{"formula": "Na4MgC6S6N6 (P-31c, Z = 2, diffraction)", "source": "measured", "unit-cell volume [Å³]": 904.2}
{"formula": "Ba2SnO4 (I4/mmm, Z = 2, powder X-ray diffraction)", "source": "measured", "unit-cell volume [Å³]": 228.4}
{"formula": "BeH2O2 (P212121, Z = 4, 245 K, diffraction)", "source": "measured", "unit-cell volume [Å³]": 147.8}
{"formula": "Pr2P3Au (Pnma, 24 atoms per cell, diffraction)", "source": "measured", "unit-cell volume [Å³]": 518.3}
{"formula": "Ba3SnO (Pm-3m, 5 atoms per cell, single crystal, 295 K, single-crystal XRD)", "source": "measured", "unit-cell volume [Å³]": 161.3}
{"formula": "Tl2O3 (Ia-3, Z = 16, powder, 295 K, X-ray diffraction)", "source": "measured", "unit-cell volume [Å³]": 1171}
{"formula": "C6H6N3O2 (P-1, Z = 2, 293 K, diffraction)", "source": "measured", "unit-cell volume [Å³]": 359.2}
{"formula": "PtAs2 (pyrite type, Pa-3, Z = 4, X-ray diffraction)", "source": "measured", "unit-cell volume [Å³]": 212.5}
{"formula": "Bi3Se4 (rhombohedral, related to tetradymite, R-3m, 21 atoms per cell, hexagonal axes, electron diffraction)", "source": "measured", "unit-cell volume [Å³]": 627.6}
{"formula": "SrNi2As2 (ThCr2Si2-type collapsed tetragonal, I4/mmm, Z = 2, single crystal, 300 K, single-crystal XRD)", "source": "measured", "unit-cell volume [Å³]": 176.1}
{"formula": "VCu13Sn3S16 (P-43n, Z = 2, 293 K, diffraction)", "source": "measured", "unit-cell volume [Å³]": 1270}
{"formula": "SnS2 (CdI2 (brucite) type, one-layer hexagonal, P-3m1, Z = 1, single crystal, 300 K, single-crystal X-ray diffraction)", "source": "measured", "unit-cell volume [Å³]": 67.4}
{"formula": "YNiAl4Ge2 (R-3m, hexagonal axes, Z = 3, polycrystal, Guinier powder X-ray diffraction)", "source": "measured", "unit-cell volume [Å³]": 445.3}
{"formula": "ZrBe5 (CaCu5 type, P6/mmm, Z = 1)", "source": "measured", "unit-cell volume [Å³]": 62.87}
{"formula": "Cr5Al8 (D8_10 type, R3m, hexagonal axes, 78 atoms per cell)", "source": "measured", "unit-cell volume [Å³]": 1111}
{"formula": "Fe2Mo3O8 (hexagonal polar, P63mc, Z = 2, 275 K, neutron powder diffraction)", "source": "measured", "unit-cell volume [Å³]": 291.1}
{"formula": "RbNiCl3 (P63/mmc, Z = 2, 298 K)", "source": "measured", "unit-cell volume [Å³]": 246.8}
{"formula": "Ti3SnC2 (312 MAX phase, P63/mmc, Z = 2)", "source": "measured", "unit-cell volume [Å³]": 159.2}
{"formula": "FeS2 (pyrite, Pa-3, 12 atoms per cell)", "source": "measured", "unit-cell volume [Å³]": 159}
{"formula": "Er2Mn2O7 (Fd-3m, 88 atoms per cell, powder, X-ray diffraction)", "source": "measured", "unit-cell volume [Å³]": 961.6}
{"formula": "K2TcCl6 (K2PtCl6 type, Fm-3m, 36 atoms per cell)", "source": "measured", "unit-cell volume [Å³]": 967.4}
{"formula": "MnC5ClO5 (Pnma, 48 atoms per cell, diffraction)", "source": "measured", "unit-cell volume [Å³]": 791}
{"formula": "EuIr2Si2 (I4/mmm, 10 atoms per cell, 300 K, synchrotron powder diffraction)", "source": "measured", "unit-cell volume [Å³]": 168.6}
{"formula": "Dy2In16Pt7 (Cmmm, Z = 2, diffraction)", "source": "measured", "unit-cell volume [Å³]": 1063}